We ran r2SCAN+rVV10 on VWSb (I4/mmm) and found that its density of states at the Fermi level is 0.39 per eV per atom.
We ran r²SCAN on Ba₂MgZn₄Si₃ (P4̄m2) and found that its imaginary part of the dielectric constant due to interband transitions at 3 eV is 18 and its imaginary part of the dielectric constant due to interband transitions at 5 eV is 6.4.
When Sc₂RuCu₂ (I4/mmm) is calculated with r²SCAN, the average QTAIM charge of Sc is 1.50 e, the average QTAIM charge of Ru is -1.75 e and the average QTAIM charge of Cu is -0.63 e.
We ran r²SCAN on ScMo (P4/nmm) and found that its Fermi-level DOS projected onto Sc 3d orbitals (per eV per Sc atom) is 0.61 and its Fermi-level DOS projected onto Mo 4d orbitals (per eV per Mo atom) is 0.49.
We ran r2SCAN+U and HSE06 on Ag₂Mn₃(P₂O₇)₂ (P1̄) and found that its frequency ω of the strongest infrared-active mode is 1054 cm⁻¹, its maximum IR mode intensity is 2004 km/mol, its total IR intensity is 16216 km/mol and its highest polar LO phonon frequency is 1215 cm⁻¹.
When FeNi2Zn (I4/mmm) is calculated with r²SCAN, the Fermi-level DOS projected onto Fe 3d orbitals (per eV per Fe atom) is 0.27, the Fermi-level DOS projected onto Ni 3d orbitals (per eV per Ni atom) is 0.24 and the Fermi-level DOS projected onto Zn 3d orbitals (per eV per Zn atom) is 0.008.
We ran PBE0 on Zn on the Al site complexed with Zr on the Al site in aluminum nitride and found that its donor level (0/1+) above Ev is 0.78 eV and its acceptor level (1−/0) above Ev is 5.42 eV.
When CsNiCr₂O₈ (P1̄) is calculated with r2SCAN+U, the electron effective mass m* is 9.90 m₀.
When alpha-tantalum hemicarbide (P3̄m1) is calculated with r2SCAN+D4, the ΔEf is -0.70 eV per atom. Experimentally, Ta2C (P-3m1) has a formation enthalpy of -51 kcal/mol (298 K).
We ran r²SCAN on Ti₂Nb₂C₃ (C2/m) and found that its mean bond length between the Ti site and its 5 nearest neighbours is 2.174 Å.
When Rb2LiNd(BO3)2 (Pbcm) is calculated with r²SCAN, the ΔEf is -2.71 eV per atom.
We ran vdW-DF3-opt2 on Ba₅(BO₃)₃F (Pnma) and found that its ΔEf is -3.09 eV per atom.
When Zn on the Ga site complexed with a Ga monovacancy in gallium arsenide is calculated with HSE (remark: Zn_Ga–v_Ga(0) can rearrange into a lower defect; the host may rearrange around Zn_Ga–v_Ga(0); Zn_Ga–v_Ga can rearrange into a lower defect; v_Ga can rearrange into a lower defect), the E_bind (isolated defects minus complex) for (Zn_Ga–V_Ga)× formed from Zn_Ga′ + V_Ga× + h⁺ is 0.43 eV.
When MgTiN2 (I-42d) (temperature: 300) is calculated with r2SCAN+rVV10, the largest eigenvalue of κ_lat (r2SCAN, phonon BTE, T = 300 K) is 68.30 W/(m·K), the Tr(κL)/3 of the isotopically pure material at 300 K (BTE, r2SCAN functional) is 67.98 W/(m·K), the relative weight of four-phonon processes in the scattering of heat-conducting phonons at 300 K (r2SCAN Boltzmann transport) is 2.5 %, the phonon MFP at 50% of cumulative κL at 300 K from the Boltzmann transport equation with r2SCAN is 86.6 nm, the aa component of the lattice thermal conductivity tensor at 300 K (BTE with r2SCAN force constants) is 60.15 W/(m·K) and the BTE-calculated b-direction phonon thermal conductivity κph at 300 K in r2SCAN is 60.15 W/(m·K).
When Y₃Mg₃Pt₂Cu (P6̄2m) is calculated with r²SCAN, the ωp is 3.8 eV, the vF,rms is 0.41 ×10⁶ m/s, the N_↑(EF) + N_↓(EF) is 0.72 per eV per atom, the Eliashberg coupling constant λ is 0.45, the transport electron-phonon coupling constant is 0.44 and the phonon energy at which the cumulative transport electron-phonon coupling reaches half its total is 12 meV.
We ran r²SCAN on BaZnOSe (Cmcm) and found that its magnitude of the Zn quadrupole coupling constant is 4.25 MHz, its highest nuclear quadrupole resonance frequency of zinc is 1.13 MHz, its oxygen electric field gradient (Vzz) is 7.10 ×10²¹ V/m², its O quadrupolar asymmetry parameter ηQ is 0.03, its magnitude of the O quadrupole coupling constant is 4.40 MHz and its highest nuclear quadrupole resonance frequency of oxygen is 1.32 MHz.
We ran r²SCAN on BaPd₃Cu₂(0001) surface (P6/mmm) (outermost layer half a plane of BaCu₂, subsurface 3 Pd) and found that its outward displacement of the outermost Ba atoms relative to the slab centre is -0.30 Å and its outward displacement of the outermost Cu atoms relative to the slab centre is -0.15 Å.
When MoPt2 (Immm) is calculated with SevenNet-l3i5 (machine-learned potential), the average volume per atom is 15.5 A^3/atom. When it is measured, the volume is 15.06 Å³/atom (diffraction).
We ran r2SCAN+U on P2-sodium cobalt oxide and found that its 11 component of the elastic stiffness tensor in Voigt notation is 354 GPa, its 12 component of the elastic stiffness tensor in Voigt notation is 97.0 GPa, its 13 component of the elastic stiffness tensor in Voigt notation is 69.5 GPa, its 33 component of the elastic stiffness tensor in Voigt notation is 265 GPa and its 44 component of the elastic stiffness tensor in Voigt notation is 67.7 GPa.
We ran r2SCAN+rVV10 with HSE06 band edges on monolayer MoTe2 on WSi2(110) (remark: this method failed a lab check: a barrier's change between two contacts, against spectra) and found that its n-type Schottky barrier is 0.562 eV and its p-type Schottky barrier is 0.814 eV.
When In₃(BF₄)₂ (R3̄m) is calculated with r²SCAN, the distance between the nearest boron and fluorine atoms is 1.40 Å and the distance between the nearest indium and fluorine atoms is 2.78 Å.
When Sc₄MgIn₃ (Pmma) is calculated with r2SCAN+rVV10, the ΔEf is -0.46 eV per atom.
We ran r2SCAN+rVV10 on C₈H₁₂Cl₂N₆O₄ (C2/c) and found that its carbon 2p occupation number per atom is 2.1, its carbon 2p band centre (filled states only, valence band top at zero) is -6.17 eV, its hydrogen 1s occupation number per atom is 0.5, its hydrogen 1s band centre (filled states only, valence band top at zero) is -8.68 eV, its oxygen 2p occupation number per atom is 4.6 and its oxygen 2p band centre (filled states only, valence band top at zero) is -3.75 eV.
When Bi₄O₇ (P1̄) is calculated with r²SCAN, the average volume per atom is 15.7 A^3/atom. Measurements on it find a volume of 15.47 Å³/atom (diffraction).
When Pt₅Cu₇ (Cm) ((001)-plane biaxial strain: -3%) is calculated with MEAM (force field), the average volume per atom is 13.1 A^3/atom.
When SrTi(BO₃)₂ (R3̄) is calculated with r2SCAN+rVV10, the average volume per atom is 11.1 A^3/atom.
We ran r²SCAN on PrZn2Al2 (I4/mmm) and found that its ħω_max is 36 meV.
When Hf₄CuZnGa₂ (R3̄m) is calculated with DFT-LDA, the DOS within ~0.4 eV of EF is 0.658 states/eV per atom.
We ran r2SCAN+D3(BJ) on TiRu₃Al₂ (P4/mmm) (remark: doubtful: it includes the strain energy of another functional's geometry) and found that its ΔEf is -0.80 eV per atom.
We ran r2SCAN+rVV10 on potassium thiobenzoate (C2/c) and found that its dE_g/dP is -20.8 meV/GPa, its calculated slope of Eg versus the natural logarithm of volume is 0.31 eV, its calculated rate of change of the minimum vertical gap with the natural logarithm of volume is 0.48 eV and its bulk modulus (K) is 14.8 GPa.
We ran r²SCAN on LaC₈ (P6/mmm) and found that its DOS within ~0.2 eV of EF is 0.178 states/eV per atom.
We ran r²SCAN on NaZn₃(CO₃)₄ (R32) and found that its density of states at the Fermi level is 0.26 per eV per atom.